DFT results

SrRuO3 in Pnma by HSE06 -> hole effective mass m_h* 3.3 mₑ, minimum hole effective mass over all directions 2.1 mₑ, hole effective mass along the heaviest direction 15 mₑ, effective hole mass for density of states calculations 5.5 mₑ, valence-band effective DOS at 300 K 3.3e+20 cm^-3
PtTa4 in R-3m, No. 166 by GGA-PBEsol -> lowest optical phonon frequency at Γ (imaginary shown as negative) 93.60 1/cm
BaCu2O2(001) (I41/amd)/ZnSe(100) (F-43m) junction by r2SCAN+rVV10 with HSE06 band edges -> hole barrier from BaCu2O2 into ZnSe -0.312 eV, electron barrier from ZnSe into BaCu2O2 -0.0696 eV
Nb3As(100) surface in P42/n, No. 86, top layer Nb, then Nb and As and, on the other side, top layer Nb, then Nb and NbAs by r²SCAN -> average surface energy of the two slab faces 2.13 J/m^2, average of the principal surface stresses (mean of both faces, tension positive) 0.7 N/m
clinopyroxene MgGeO3 in C2/c, Ge vacancy by r2SCAN with HSE06 band edges (remark: further charges may be stable) -> number of unpaired electrons in the +2 charge state 0.00, number of unpaired electrons in the +1 charge state 1, number of unpaired electrons in the 0 charge state 2, number of unpaired electrons in the -1 charge state 1, number of unpaired electrons in the -3 charge state 1, number of unpaired electrons in the -4 charge state 0.00
Ti10AlSb5 in I422 by r²SCAN -> plasma frequency 2.06 eV, Fermi velocity v_F (rms) 1.84 ×10⁵ m/s, ρλ 23.4 ×10⁻¹⁶ Ω m², minimum plasma energy ħω_p 1.63 eV, Drude plasma energy (maximum over directions) 2.73 eV, product of resistivity and electron mean free path along the most favourable axis 14.9 ×10⁻¹⁶ Ω m²
Sr2AgUS5 in Cmc21 by r2SCAN+rVV10 shifted to the HSE06 gap -> calculated excess of the optical onset over the energy gap 0.14 eV, direct optical absorption onset E_onset at 10 μm⁻¹ 2.51 eV, direct absorption coefficient at 589 nm 3.2 per μm, maximum theoretical PV efficiency for a 0.5-micrometer-thick absorber (direct absorption only) 24.7 %
MoS2(0001) (P63/mmc)/InAs(110) (F-43m) junction, coincidence cell 2 by r2SCAN+rVV10 with HSE06 band edges -> hole barrier from MoS2 into InAs -0.463 eV, electron barrier from InAs into MoS2 0.693 eV
Ni2SSe2 in R-3m, No. 166, at 6 GPa by r2SCAN+rVV10 -> cell parameter a 3.405 Å, lattice constant c 22.33 Å, mass density 6.830 g/cm3, avg. NN distance r_NN 2.333 Å, shortest S–neighbor distance in the first coordination shell 2.400 Å, longest center-to-vertex distance in the S coordination polyhedron 2.400 Å
AlNi3Hf2 in P63/mmc, No. 194 by r²SCAN -> spectral reflectance R(λ) at 450 nm 60 %, spectral reflectance R(λ) at 550 nm 58 %, spectral reflectance R(λ) at 633 nm 56 %, spectral reflectance R(λ) at 650 nm 55 %
Zn6NiIrBa2 in R-3m, No. 166, +1% uniaxial strain along [1-100] by GGA-PBEsol -> density of states N(E) averaged over approximately E_F ± 0.2 eV 0.460 states/eV per atom, energy relative to the unstrained structure 0.273 meV per atom, stress along the uniaxial loading direction (positive for tension) 0.396 GPa
amorphous zirconium-nickel (54 at.% Zr and 46 at.% Ni) by r²SCAN (remark: a learned potential made the glass) -> ρ 7.424 g/cm3, CN_avg 12.197, average nearest-neighbor bond length 2.903 Å, E_form -0.285 eV/atom
CuNpO8Te2 in P-1, No. 2 by r2SCAN+U+rVV10 -> calculated band gap E_g 1.66 eV
ordered Hf0.5Ti1.5N(010) surface in Amm2, No. 38 by r²SCAN -> r²SCAN adsorption energy of Cl -3.51 eV
Ta34CsS4 in P4/mmm, No. 123 by r²SCAN -> heat of formation -0.24 eV/atom
C8H12FeK2N12 in R-3, No. 148 by r2SCAN+rVV10 -> NN N–H separation 1.01 Å, NN C–N separation 1.17 Å, NN Fe–C separation 1.89 Å, NN K–N separation 2.78 Å
PaLaLi2Te4 in P2/m, No. 10 by HSE06 -> calculated band gap E_g 0.00 eV
amorphous B60H18C14N8 at 1.770 g/cm³ by r2SCAN+rVV10 (remark: a learned potential made the glass) -> Young's modulus E 144.792 GPa, CN_avg 4.571, average nearest-neighbor bond length 1.695 Å, E_form 0.025 eV/atom, pressure (p) -1.810 GPa
Zn–AlP(110) interface by r2SCAN with HSE06 band edges (remark: this method failed a lab check: a barrier's change between two contacts on one III–V crystal; this method failed a lab check: a barrier's change between two nitrides or other such compounds on Si or Ge) -> φ_Bn 0.860 eV, φ_Bp 1.40 eV
CaCu5-type Ni5Yb(0001) surface, top layer YbNi2, then 3 Ni by r²SCAN -> work function Φ 4.22 eV
Ca2AlF7 in Pnma, electrons by HSE06+SOC -> Seebeck coefficient α for a doping density of 1e+18/cm³ at 600 K -514 μV/K, Seebeck coefficient α for a doping density of 1e+19/cm³ at 600 K -318 μV/K, Seebeck coefficient α for a doping density of 1e+20/cm³ at 600 K -140 μV/K
LaSbO4 in P21/c, No. 14, antimony self-interstitial, in the growth that favours it most by r2SCAN with HSE06 band edges (remark: further charges may be stable) -> formation energy in the +5 charge state with the Fermi level at the valence band maximum -8.81 eV, formation energy in the +4 charge state with the Fermi level at the valence band maximum -6.59 eV, formation energy in the +3 charge state with the Fermi level at the valence band maximum -5.23 eV, formation energy in the +2 charge state with the Fermi level at the valence band maximum -1.60 eV, formation energy in the +1 charge state with the Fermi level at the valence band maximum 2.06 eV
ZrPaI6 in P-31m, No. 162 by r2SCAN+rVV10 -> average net Bader charge per Pa atom 1.83 e, average net Bader charge per Zr atom 1.58 e, average net Bader charge per I atom -0.57 e
BaCuSe2O6 in C2/c, No. 15, at 300 K by r²SCAN -> lattice thermal conductivity κ_L in the a direction 1.1 W/(m·K), κ_lat (b axis) 2.0 W/(m·K), lattice thermal conductivity along the c axis 1.6 W/(m·K)
Bi3Ca7O2 in Cmmm, No. 65 by r2SCAN+rVV10 -> electronic density of states at the Fermi level N(E_F) 0.32 per eV per atom
AgCl(100) (Fm-3m)/SrWO4(001) (I41/a) junction by r2SCAN+rVV10 -> work of interfacial separation 0.678 J/m^2, minimum atom–atom distance between film and substrate 2.42 Å, potential step due to the interface dipole -0.0651 eV
W3NbS3Se5 in P3m1, No. 156, -2% biaxial strain in the (0001) plane by r2SCAN+D3(BJ) -> strain perpendicular to the (0001) plane 0.809 %
ordered Hg0.5Cd0.5Se in P3m1, No. 156 by r²SCAN -> mass density 6.689 g/cm3, avg. NN distance r_NN 2.665 Å, cell parameter a 4.357 Å, lattice constant c 14.22 Å, average distance from the Cd site to its 4 nearest neighbors 2.661 Å
TcLiCsBr6 in P312, No. 149 by r2SCAN+rVV10 -> cesium 5p occupation number per atom 6.0, occupied Cs 5p band center relative to the valence band maximum -6.98 eV, technetium 4d occupation number per atom 5.3, occupied Tc 4d band center relative to the valence band maximum -2.61 eV, bromine 4p occupation number per atom 5.4, occupied Br 4p band center relative to the valence band maximum -1.58 eV
Sc2TeSe2 in Immm by fully quasi-harmonic phonons in HSE06 (with r2SCAN's k-mesh correction) -> directionally averaged coefficient of linear thermal expansion at 300 K from HSE06 within the full quasiharmonic approximation 11.0 ppm/K
Zn9Mn3P8O32 in P-1, No. 2 by r2SCAN+U -> shear modulus G 29.9 GPa, elastic modulus 79.7 GPa, Poisson ratio 0.33, mass density 3.85 g/cm3, modulus of hydrostatic compression 72.6 GPa, universal anisotropy 0.75
Zn2CaP2 in P-3m1, No. 164 by HSE06 -> average volume per atom 19.3 Å³ per atom [measured: volume = 19.31 Å³/atom (diffraction)]